Laboratory data

## Nb3Si (A15, Pm-3n, 8 atoms per cell, metastable, made by explosive compression)
Experimental results
unit cell volume: 134.2 Å³

## Al8Cu4Dy (Mn12Th type, I4/mmm, Z = 2)
Experimental results
unit cell volume: 391.1 Å³

## Pu31Pt20 (I4/mcm, Z = 4, diffraction)
Experimental results
unit cell volume: 4776 Å³

## HfCuSn (P63mc, Z = 2, polycrystal, powder X-ray diffraction)
Experimental results
unit cell volume: 108.9 Å³